Calculated properties

RbNaNpCl₆ (space group P-31c, trigonal) was studied in r2SCAN+U, where its closest Np–Cl contact distance equals 2.62 Å, its closest Na–Cl contact distance equals 2.80 Å and its closest Rb–Cl contact distance equals 3.30 Å.
Within r2SCAN, the Ir₃W/ZrO₂ interface (remark: a learned potential made the glass) is found to have a work function of the metal surface exposed by separating the interface of 4.881 eV and an unrelaxed W_sep of 2.237 J/m^2.
Within r2SCAN+U, MnGaNbO₆ (space group P4₂nm, tetragonal) is found to have a B/G ratio of 2.03, a compressional wave velocity of 8.24 km/s, a transverse sound velocity of 4.49 km/s, an average acoustic velocity of 5.01 km/s, a Debye temp. of 686 K and a κL,min of 2.0 W/mK.
Y₂ScGe₂ (space group P4/mbm, tetragonal) was studied in optB86b-vdW, where its cell volume per atom equals 22 Å³ per atom.
Mg₃AlB₈ (space group P6/mmm, hexagonal) was studied in r2SCAN (remark: metallic, and in good metals electrons carry most of the heat), where its electronic thermal conductivity from the Wiedemann–Franz law at 300 K equals 130 W/mK, its B/G ratio equals 1.25, its compressional wave velocity equals 11.0 km/s, its transverse sound velocity equals 6.87 km/s, its average acoustic velocity equals 7.57 km/s, its Debye temp. equals 1075 K and its κL,min equals 3.1 W/mK.
Within HSE06 with spin–orbit coupling, a Cd₀.₂₅Mg₀.₇₅S₀.₃₇₅Se₀.₃₁₂₅Te₀.₃₁₂₅/In₀.₁₈₇₅Al₀.₈₁₂₅As₀.₃₇₅Sb₀.₆₂₅ heterostructure, strained to GaSb (110) is found to have a valence band discontinuity ΔEv (positive if higher in Cd₀.₂₅Mg₀.₇₅S₀.₃₇₅Se₀.₃₁₂₅Te₀.₃₁₂₅) of -1.39 eV, a calculated band gap Eg of Cd₀.₂₅Mg₀.₇₅S₀.₃₇₅Se₀.₃₁₂₅Te₀.₃₁₂₅ of 2.38 eV and a calculated band gap Eg of In₀.₁₈₇₅Al₀.₈₁₂₅As₀.₃₇₅Sb₀.₆₂₅ of 1.45 eV.
Sc₆Nb₂C₇ (space group Fm-3m, cubic) was studied in r2SCANh, where its calculated VBM–CBM gap equals 0.0 eV.
Electrons in BaSrMgAsP (space group Cmc21) was studied in HSE06 with spin–orbit coupling, where its absolute Seebeck coefficient S(T = 300 K) at doping level N = 1e+18 cm⁻³ equals -392 μV/K, its absolute Seebeck coefficient S(T = 300 K) at doping level N = 1e+19 cm⁻³ equals -202 μV/K, its absolute Seebeck coefficient S(T = 300 K) at doping level N = 1e+20 cm⁻³ equals -63 μV/K and its absolute Seebeck coefficient S(T = 300 K) at doping level N = 1e+21 cm⁻³ equals -34 μV/K.
Within r2SCAN+U, Mg₁₄MnVO₁₆ (space group P4/mmm, tetragonal) is found to have a stiffness coefficient c11 of 311 GPa, a stiffness coefficient c12 of 95.6 GPa, a stiffness coefficient c13 of 95.4 GPa, a stiffness coefficient c33 of 312 GPa, a stiffness coefficient c44 of 142 GPa and a stiffness coefficient c66 of 141 GPa.
Cd4Zn2S5Se (space group P3m1) was studied in HSE06, where its calculated max. energy gap near EF equals 1.683 eV and its calculated gap between the highest occupied and lowest unoccupied levels equals 1.683 eV.
a film of BaF₂(111) on Mg₄Nb₂O₉(0001) was studied in r2SCAN+rVV10, where its W_sep equals 0.800 J/m^2, its minimum atom–atom distance between film and substrate equals 1.94 Å and its interface dipole equals -0.624 eV.
Within LDA, PtGe₂ (platinum digermanide) (space group Fm-3m, cubic) is found to have a lowest optical-branch frequency at the BZ center (negative for an imaginary mode) of 168.1 1/cm.
Within r2SCAN+U, Mn₂O(PO₄) (space group C2/c, monoclinic) is found to have a stiffness coefficient c11 of 184 GPa, a stiffness coefficient c12 of 127 GPa, a stiffness coefficient c13 of 89.1 GPa, a stiffness coefficient c22 of 269 GPa, a stiffness coefficient c23 of 101 GPa and a stiffness coefficient c33 of 195 GPa.
Within HSEsol, monoclinic Ga2S3 (space group Cc) is found to have a cell volume per atom of 21 Å³ per atom. As measured, it has a volume of 21.34 Å³/atom (294 K, diffraction).
Within r2SCAN, FeNi4Pt (space group Cmmm) is found to have a ratio of absorption cross-section to particle volume for a small sphere suspended in water at wavelengths of 400 to 700 nm of 12 μm²/μm³ and a ratio of absorption cross-section to particle volume for a small sphere suspended in water at wavelengths of 700 to 1350 nm of 3.6 μm²/μm³.
N-type carriers in Rb₂PtH₄ (space group P4₂/mnm, tetragonal) was studied in r2SCAN with spin–orbit coupling, where its maximum power factor divided by relaxation time at 300 K equals 16 ×10¹⁰ W/(m K² s), its maximum power factor divided by relaxation time at 600 K equals 32 ×10¹⁰ W/(m K² s) and its maximum power factor divided by relaxation time at 900 K equals 42 ×10¹⁰ W/(m K² s).
K₂CdHfSe₄ (space group P2/m, monoclinic) was studied in HSE06, where its calculated VBM–CBM gap equals 1.4 eV.
ZrTi₂Ni₂Pd₂As₄ (space group Pm, monoclinic) was studied in HSE06, where its calculated VBM–CBM gap equals 0.0 eV.
Within r2SCAN, Nb₂Ir₂Au (space group P4/mbm, tetragonal) is found to have an unscreened Drude plasma energy of 4.46 eV, a lowest unscreened intraband plasma energy over electric-field directions of 4.27 eV, a lowest-energy plasmon of 12.88 eV, a solar absorptance αs (opaque) of 43 %, a visible light transmittance of a 10 nm film of 18 % and a hyperbolic spectral bandwidth Δ(ħω) of 0.00 eV.
GaAl₂N₂As (space group Cm, monoclinic) was studied in MGGAC, where its calculated smallest direct gap equals 0.194 eV.
SrY₂TiN₄ (space group Cmcm, orthorhombic) was studied in r2SCAN (remark: has imaginary modes; without LO-TO splitting), where its highest phonon wavenumber at q = 0 (without LO–TO splitting) equals 812 1/cm.
Within HSE06, chalcopyrite magnesium germanium arsenide (carriers: electrons) is found to have a HSE06 electron effective mass along the lightest direction of 0.11 m_e, a me* (HSE06, heaviest direction) of 0.12 m_e, an assured m*_DOS,e (HSE06) of 0.11 m_e, an electron complexity factor (HSE06) of 0.9, an assured electron Fermi-surface complexity factor Nv*K* at the HSE06 level of 0.9 and a HSE06 minimum direct CB1–CB2 splitting near the CBM of 0.22 eV.
Nb₁₂PtSn₃ (space group Pmmm, orthorhombic) was studied in r2SCAN, where its calculated VBM–CBM gap equals 0.0 eV.
Si3GeC4 (space group Amm2) was studied in HSE12, where its directional harmonic mean hole mass ⟨1/mh*⟩⁻¹ equals 0.739 m_e.
Neutral Si on the Mg site (next to 2 Mg, 8 Rh and 4 Si) in Mg₂Rh₃Si (space group Cmmm, orthorhombic) (cell size N_atoms = 36) was studied in r2SCAN+SOC, where its DOS near EF (about ±0.4 eV) equals 0.199 states/eV per atom.
TmScMn₂C₂ (space group P-4m2, tetragonal) was studied in r2SCAN, where its ΔHf equals -0.4 eV/atom.
Within r2SCAN+rVV10, Fr₂PdTe₂ (space group Immm, orthorhombic) is found to have a mean Bader atomic volume of francium of 43.1 Å^3, a mean Bader atomic volume of palladium of 25.2 Å^3 and a mean Bader atomic volume of tellurium of 42.3 Å^3.
Within HSE06 with spin–orbit coupling, holes in half-Heusler yttrium palladium bismuthide (space group F-43m, cubic) is found to have an absolute Seebeck coefficient S(T = 900 K) at doping level N = 1e+18 cm⁻³ of -15 μV/K, an absolute Seebeck coefficient S(T = 900 K) at doping level N = 1e+19 cm⁻³ of 7 μV/K and an absolute Seebeck coefficient S(T = 900 K) at doping level N = 1e+20 cm⁻³ of 104 μV/K.
Nb₆C₂N (space group P312, trigonal) was studied in PBEsol+DMFT, where its maximum long-time d-shell magnetic moment in the paramagnetic phase equals 0.082 μ_B, its largest instantaneous d-electron local moment equals 1.688 μ_B and its quasiparticle mass enhancement factor m*/mb equals 1.089.
Within PET-OMat-S (machine-learned potential), BeO2 (space group Pa-3) is found to have a cell volume per atom of 7 Å³ per atom.
Within r2SCAN and r2SCAN+rVV10, Ba₃B₂S₆ (space group C2/c, monoclinic) is found to have a static relative permittivity of 9.
The (001) surface of CaIrGa4 (space group Pmma) (20.7 Å film) was studied in HISS, where its DOS near EF (about ±0.2 eV) equals 0.299 states/eV per atom.